- Ti(FeGe)6 (P6/mmm, Z = 1, powder X-ray diffraction): conventional cell volume (experimental) 175.6 Å³, or 13.51 Å³ per atom
- SmCoSi (PbFCl type, P4/nmm, Z = 2): conventional cell volume (experimental) 109 Å³, or 18.16 Å³ per atom
- Ba5Sb3 (Mn5Si3 type, P63/mcm, 16 atoms per cell, X-ray diffraction): conventional cell volume (experimental) 665.4 Å³, or 41.59 Å³ per atom
- Yb5Au4 (Pnma, 36 atoms per cell, diffraction): conventional cell volume (experimental) 918.1 Å³, or 25.50 Å³ per atom